Calculated properties

crystal & symmetry & theory & result & experiment \\
\hline
L10 PtNi & No. 123 & PBEsol & electronic density of states near the Fermi level (within about 0.4 eV) 1.518 states/eV per atom; degree of spin polarisation around E$_{F}$ -32.71 %; highest spin moment of any atom 0.683 μB & Ni0.5Pt0.5 (alloy, Fm-3m): ordered moment = 0.28 μB (for Ni, magnetic diffuse neutron scattering) \\
Sr2Mg2HfScPt4 & C222 & r2SCAN+rVV10 & electronic density of states near the Fermi level (within about 0.2 eV) 0.462 states/eV per atom & - \\